DFT results

We ran r²SCAN on tetragonal CuNi2Mg in I4/mmm, tetragonal and found that its quadrupole coupling size (Ni) is 4.34 MHz, its highest NQR line (Ni) is 2.17 MHz, its field gradient Vzz (Cu) is -2.40 ×10²¹ V/m², its field gradient's asymmetry (Cu) is 0.00, its quadrupole coupling size (Cu) is 12.8 MHz and its highest NQR line (Cu) is 6.39 MHz.

We ran r²SCAN on orthorhombic AgTl3H4 in Imm2, orthorhombic (remark: doubtful) and found that its lattice constant b is 7.896 Å.

We ran r2SCANh on triclinic ZnCu2SiTeSe3 in P1, triclinic and found that its static permittivity is 10.0.

When monoclinic VFe3Zn2O8 in C2/m, monoclinic is calculated with r2SCAN+U, the electrons per atom (filled shells, O 2p) is 5.2 and the band centre from the valence band top (filled shells, O 2p) is -4.29 eV.

We ran r2SCAN with HSE06 band edges on fluorine replacing oxygen (FO) in sillimanite (Al2SiO5) (site 4c at 0.0 0.25 0.52) and found that its emission width at 300 K (hole capture at charge -1) is 0.87 eV.

We ran r²SCAN on monoclinic SnAuPd3 in C2/c, monoclinic and found that its interband ε2 (3 eV) is 9.3 and its interband ε2 (5 eV) is 5.9.

When Sr vacancy in tetragonal SrSnO3 in I4/mcm (in the growth that favours it most) is calculated with r2SCAN with HSE06 band edges, the formation energy with Fermi level at valence band top (charge +2) is 3.58 eV, the formation energy with Fermi level at valence band top (charge -1) is 5.01 eV and the formation energy with Fermi level at valence band top (charge -2) is 6.29 eV.

When cadmium replacing antimony (CdSb) (site 3 of 3) in a sheet of ScSb3Se4Te2 (1 in 6) is calculated with HSE06 (remark: doubtful: the k-mesh, or the interpolation on it, may be too coarse), the net spin moment of the cell is 0.500 μB and the largest spin moment on one atom is 0.045 μB.

When Ti3MoNi in Cmcm is calculated with r²SCAN, the calculated band gap is 0.00 eV.

We ran r2SCAN+U on Bi3NiMn2O9 in C2/c and found that its field gradient Vzz (Ni) is 2.34 ×10²¹ V/m², its field gradient's asymmetry (Ni) is 0.09, its quadrupole coupling size (Ni) is 9.16 MHz, its highest NQR line (Ni) is 4.58 MHz, its field gradient Vzz (Mn) is 1.77 ×10²¹ V/m² and its field gradient's asymmetry (Mn) is 0.38.

We ran r²SCAN on monoclinic PtPd6Ti2 in C2/m, monoclinic and found that its nearest neighbours (Pd–Pd) is 2.73 Å, its nearest neighbours (Ti–Pd) is 2.73 Å, its nearest neighbours (Pd–Pt) is 2.74 Å and its nearest neighbours (Ti–Pt) is 2.74 Å.

We ran HSE06 on Te on Si's site next to a vacancy of Si in diamond cubic Si in Fd-3m (remark: at or just beyond a band edge in HSE06) and found that its transition level above valence band (+2/+1) is -0.03 eV and its transition level below conduction band (+2/+1) is 1.17 eV.

We ran r²SCAN on tetragonal Ra4KF10 in I4/m, tetragonal and found that its states at the Fermi level per eV per atom of its element (Ra 6d) is 0.019 and its states at the Fermi level per eV per atom of its element (F 2p) is 1.54.

We ran r2SCAN with HSE06 band edges on a platinum interstitial (Pt_{i}) in orthorhombic Pt2PdMgO6 in Cmmm, orthorhombic (in equilibrium with the phases into which the crystal would decompose) (remark: further charges may be stable) and found that its formation energy with Fermi level in mid gap is 4.90 eV.

When neutral tantalum on the ruthenium site (TaRu) (next to 2 Ta and 6 Ti) in orthorhombic Ru6TaTi5 in Immm, orthorhombic (24-atom cell) is calculated with TM (remark: doubtful: the average over energy may be far from the value at the Fermi level itself, and can even change the other way), the density of states within about 0.4 eV of the Fermi level is 0.370 states/eV per atom.

We ran r²SCAN on orthorhombic Mo11V in Immm, orthorhombic and found that its states at the Fermi level is 0.50 per eV per atom.

We ran r²SCAN on the neutral erbium vacancy (VEr) in tetragonal Co2ErSi2 in I4/mmm, tetragonal (Er-rich) and found that its defect formation energy is 4.75 eV.

When ScAlCO in R-3m is calculated with r²SCAN, the field gradient Vzz (Al) is 1.59 ×10²¹ V/m², the field gradient's asymmetry (Al) is 0.00, the quadrupole coupling size (Al) is 5.63 MHz, the highest NQR line (Al) is 1.69 MHz, the field gradient Vzz (C) is 0.28 ×10²¹ V/m² and the field gradient's asymmetry (C) is 0.00.

When hexagonal AlNbTiC in P63mc, hexagonal is calculated with r²SCAN, the bulk modulus is 168 GPa. In experiments on AlNbTiC (alloy, P63/mmc), the bulk modulus is 183 GPa (synchrotron XRD in diamond anvil cell).

We ran r²SCAN on orthorhombic AlMg3Sb3 in Pnma, orthorhombic and found that its hole mass (along b) is 0.13 m_e, its hole mass (along c) is 1.0 m_e and its hole mass (along a) is 1.6 m_e.

When monoclinic K2WO9P2 in C2/c, monoclinic is calculated with r²SCAN, the mean Bader basin volume (K) is 20.5 Å³, the mean Bader basin volume (W) is 9.2 Å³, the mean Bader basin volume (P) is 2.8 Å³ and the mean Bader basin volume (O) is 17.1 Å³.

When holes in Ca2HfTiO6 in P21/c is calculated with HSE06+SOC, the highest power factor over relaxation time (300 K) is 9.7 ×10¹⁰ W/(m K² s), the highest power factor over relaxation time (600 K) is 25 ×10¹⁰ W/(m K² s) and the highest power factor over relaxation time (900 K) is 33 ×10¹⁰ W/(m K² s).

We ran r2SCAN+rVV10 on trigonal Ca(SCN)2·4H2O in P3221, trigonal and found that its mean Bader charge (Ca) is 1.69 e, its mean Bader charge (C) is 0.57 e, its mean Bader charge (O) is -1.24 e, its mean Bader charge (N) is -1.41 e, its mean Bader charge (H) is 0.60 e and its mean Bader charge (S) is 0.08 e.

When wurtzite GaP in P63mc is calculated with r²SCAN (remark: signs depend on the cell's orientation), the ions' part of the Pockels coefficient (r33) is 0.62 pm/V, the ions' part of the Pockels coefficient (r13) is -0.09 pm/V and the ions' part of the Pockels coefficient (r51) is -0.12 pm/V.

When monoclinic ordered ZrI0.5Cl0.5Br2 in Cm, monoclinic (Cm order with 33% unlike pairs) is calculated with rev-vdW-DF2 (remark: doubtful: it relaxed to a cell whose proportions differ from the given one's by over 8%), the energy of formation is -1.64 eV per atom.

When ScPuO4 in R-3m is calculated with r²SCAN, the energy above hull is 20 meV/atom, the cohesive energy is 6.48 eV/atom, the density is 8.42 g/cm³ and the formation energy with spin-orbit coupling is -3.427 eV/atom.

We ran HSE06+SOC on Y3Cu3Sb4 in I-43d and found that its undoped conductivity over relaxation time (300 K) is 0.00014 ×10¹⁸ per Ω m s, its undoped conductivity over relaxation time (600 K) is 0.052 ×10¹⁸ per Ω m s and its undoped conductivity over relaxation time (900 K) is 0.44 ×10¹⁸ per Ω m s.

When trigonal WScBiO6 in P-31c, trigonal is calculated with r²SCAN, the field gradient Vzz (Bi) is -5.16 ×10²¹ V/m², the field gradient's asymmetry (Bi) is 0.00, the quadrupole coupling size (Bi) is 52.6 MHz, the highest NQR line (Bi) is 8.77 MHz, the field gradient Vzz (Sc) is 1.67 ×10²¹ V/m² and the field gradient's asymmetry (Sc) is 0.00.

When trigonal Re3TaS5Te3 in P3m1, trigonal is calculated with LDA, the density of states within about 0.4 eV of the Fermi level is 0.705 states/eV per atom.

When the junction between AlxGa1−xN (x = 0.125) and In0.1875Al0.25Ga0.5625N grown on Al0.125Ga0.875N(10−10) is calculated with HSE06+SOC (remark: this method failed a lab check: barrier for holes), the hole barrier from the first layer into the second is -0.050 eV.

We ran r²SCAN on orthorhombic Ni3Zr2As3 in Pnma, orthorhombic and found that its volume is 15.4 Å³ per atom.

We ran r²SCAN on monoclinic EuLiAsS3 in P21/c, monoclinic and found that its plasma frequency is 0.46 eV, its rms Fermi velocity is 1.21 ×10⁵ m/s, its resistivity times mean free path is 468 ×10⁻¹⁶ Ω m², its lowest plasma frequency is 0.29 eV, its highest plasma frequency is 0.65 eV and its resistivity times mean free path along best axis is 269 ×10⁻¹⁶ Ω m².